Calculated properties

* C14 HfFe2 (P63/mmc): PBEsol ρ_a(300 K) 56 uOhm cm, ρ_c(300 K) 40 uOhm cm
* K5AgO2Se (#123): r2SCAN+rVV10 occupation n_4p per Se atom 5.3, centroid of the occupied Se 4p PDOS (E_VBM = 0) -0.93 eV
* Ca2Pt3AgGe4 (calcium platinum silver germanide) (#115): r2SCAN calculated bandgap energy 0.00 eV
* Ba3SbTe (#156): r2SCAN+rVV10 energy cost of exfoliation per unit area (ΔE_exf) 30.7 meV Å⁻², E_exf (no vdW term) 24.6 meV Å⁻²
* orthorhombic Cr2B, (013) facet: the study of adsorption in HSE06 (starting from r2SCAN's structures) hydrogen adsorption energy calculated with the HSE06 hybrid functional -0.89 eV, nitrogen adsorption energy calculated with the HSE06 hybrid functional -0.95 eV, E_ads(H) − E_ads(N) (HSE06) 0.06 eV
* CsNaF3 (cesium sodium fluoride) (#12): r2SCAN+SOC VB spin splitting 0.00 meV, α (VB spin splitting) 0.00 eV Å, spin splitting Δ_CB 0.00 meV, k-linear conduction-band spin-splitting coefficient 0.00 eV Å
* Ru-Cu compound Ru2Cu3 (#139): r2SCAN ρ 10.46 g/cc, energy relative to competing phases 140 meV atom⁻¹, atomisation energy per atom 4.71 eV atom⁻¹, DOS(E_F) 0.76 per eV per atom
* Mg2B24C (#118): r2SCAN position of the strongest Raman peak 457 cm⁻¹, percentage share of the strongest Raman line in the spectrum's area 12, scattering efficiency of the strongest Raman line 480 ×10⁻⁹ per cm per sr, spectrally integrated Raman efficiency (all bands) 3900 ×10⁻⁹ per cm per sr, average electronic contribution to the dielectric constant 7.81
* Sr2BrClF2 (#99): r2SCAN electron effective mass 0.54 mₑ
* amorphous BaO-SiO2-GeO2 (34 mol% SiO2 and 29 mol% GeO2, balance BaO): r2SCAN+rVV10 (remark: a learned potential made the glass) mass density 4.252 g/cc, modulus of elasticity in tension 56.4 GPa, mean number of nearest neighbours around a cation 5.47, mean bond length ⟨d⟩ 2.292 Å, E_form -2.74 eV atom⁻¹
* Ti-Fe-Al compound TiFe14Al (#65): r2SCAN max. atomic moment 2.82 μ_B, saturation magnetisation μ_0M_s 2.05 T, absolute spin polarisation at the Fermi level 28 %
* ZnO (R3m): HSE06 calculated bandgap energy 2.44 eV [measured: ZnO (adamantine, P63mc): band gap 3.3 eV (300 K)]
* FrAgCu2Se2 (francium silver copper selenide) (#12), (010)-plane biaxial strain: -1%: r2SCAN (remark: without LO-TO splitting) maximum zone-center phonon frequency (no LO-TO splitting) 326 cm⁻¹
* Zr-Co-Al compound Zr4CoAl (#124): r2SCAN net magnetization 0.00 Bohr magnetons per atom
* Nb-W-Mo compound NbW2Mo3 (#74): r2SCAN shortest W–Mo distance 2.71 Å, shortest Nb–Mo distance 2.74 Å
* Ba3SrMg2Te2O12 (R3m): r2SCAN pressure coefficient of the band gap dE_g/dP 59.2 meV/GPa, calculated ∂E_g/∂(ln V) -7.59 eV, bulk modulus under hydrostatic loading 128 GPa
* Pt-Ga compound Pt3Ga (#127): r2SCAN atomic volume 15.0 A^3/atom [measured: volume 14.76 Å³/atom (diffraction)]
* InGa2As3 (indium gallium arsenide) (#9): r2SCAN+SOC (remark: The undoped crystal's own electrons and holes change the coefficient by 10 μV/K or more up to 10¹⁸ per cm³ at 900 K, and the second set's often at heavier doping and lower temperature too. Those values hang on the gap, and on giving electrons and holes the same relaxation time. r2SCAN usually makes a gap too narrow. HSE06 gives these bands a gap of 0.91 eV) intrinsic Seebeck coefficient at room temperature with DOS scattering -914 μV K⁻¹, intrinsic Seebeck coefficient at 600 K with DOS scattering -437 μV K⁻¹, intrinsic Seebeck coefficient at 900 K with DOS scattering -278 μV K⁻¹
* C2H12Ga2N2 (#14): r2SCAN+D3(BJ) ρ 2.001 g/cc, average nearest-neighbor distance 1.227 Å, unit-cell parameter a 4.929 Å, lattice parameter b 7.084 Å, mean Ga-site bond distance (CN = 2) 1.571 Å
* Fr-Zn-Bi compound Fr4ZnBi2 (#20): r2SCAN+rVV10 occupation n_3d per Zn atom 10, centroid of the occupied Zn 3d PDOS (E_VBM = 0) -7.12 eV, occupation n_6s per Bi atom 1.9, centroid of the occupied Bi 6s PDOS (E_VBM = 0) -9.99 eV, occupation n_6p per Bi atom 4.6, centroid of the occupied Bi 6p PDOS (E_VBM = 0) -1.02 eV
* RbNiRhF6 (P312): r2SCAN+U net magnetization 0.22 Bohr magnetons per atom
* SiNF (#31): HSE06 calculated monolayer band gap 6.88 eV
* TaRh3/SiGe(110): r2SCAN with HSE06 band edges (remark: this method failed its lab check) n-type Schottky barrier height 0.82 eV, p-type Schottky barrier height 0.22 eV
* TiMo2Si5Ge (#5): r2SCAN atomic volume 13.8 A^3/atom
* heterosite FePO4: r2SCAN+U T_N 102 K, magnetic transition temperature from mean-field theory (MFT) 125 K, paramagnetic Curie temperature θ_p -121 K, bandwidth of the spin-wave dispersion 13 meV, spin-wave velocity v_sw (maximum) 6.3 km/s [measured: Néel temperature 114 K (η (heterosite), magnetic susceptibility); FePO4 (trigonal, P3121): Curie-Weiss temperature -60 K]
* Hf-Pd-Pt compound Hf2Pd5Pt (#55): r2SCAN color coordinate L* 82, CIELAB a* (+ red, − green) -2, b* coordinate in CIELAB colour space -2, chroma (C*_ab) 3
* Ga3BP4 (#115), (001)-plane biaxial strain: +2.25%: r2SCAN (remark: without LO-TO splitting) maximum zone-center phonon frequency (no LO-TO splitting) 629 cm⁻¹
* Ba6Bi2SbAs (#14): r2SCAN+rVV10 occupation n_5p per Ba atom 6.0, centroid of the occupied Ba 5p PDOS (E_VBM = 0) -13.30 eV, occupation n_6s per Bi atom 1.9, centroid of the occupied Bi 6s PDOS (E_VBM = 0) -9.16 eV, occupation n_6p per Bi atom 4.9, centroid of the occupied Bi 6p PDOS (E_VBM = 0) -0.61 eV
* Ta-Cr-Ir compound Ta2CrIr (#123), (001)-plane biaxial strain: -1.2%: PBEsol lowest optical phonon frequency at Γ (imaginary shown as negative) 110.2 cm⁻¹
* YbIn2Se4 (ytterbium indium selenide) (#66): r2SCAN non-SOC r2SCAN band gap 0.06 eV
* cubic perovskite AgMgF3: r2SCAN bulk modulus B 93 GPa
* MnVTe3 (P21/m), (10-1) surface: r2SCAN work function Φ 5.04 eV